First-principles data

## ThN(111) (Fm-3m)/MoTe2(0001) (P63/mmc) interface
r2SCAN+rVV10 results
minimum atom–atom distance between film and substrate: 3.34 Å
potential step due to the interface dipole: -0.51 eV

## tetragonal Bi3In12Mg (space group P4/mmm, tetragonal)
DFT (r2SCAN) results
Im ε_inter at ħω = 3 eV: 8.8
Im ε_inter at ħω = 5 eV: 1.5

## cubic Mg27Te16Se7S4 (space group F-43m, cubic)
a hybrid's calculation of manganese's light (HSE06 ΔSCF on r2SCAN+U's structure, scaled to measurement) results
photon energy of Mn(II) emission: 2.46 eV

## tetragonal Mo2LaGe2C (space group P4/mmm, tetragonal)
DFT (r2SCAN) results
unscreened Drude plasma energy: 3.62 eV
minimum unscreened plasma energy over polarizations: 3.31 eV
position of the lowest plasmon resonance: 16.80 eV
solar absorptivity of the opaque material: 48 %
light transmittance τv of a 10 nm layer: 26 %
bandwidth of hyperbolic dispersion: 0.00 eV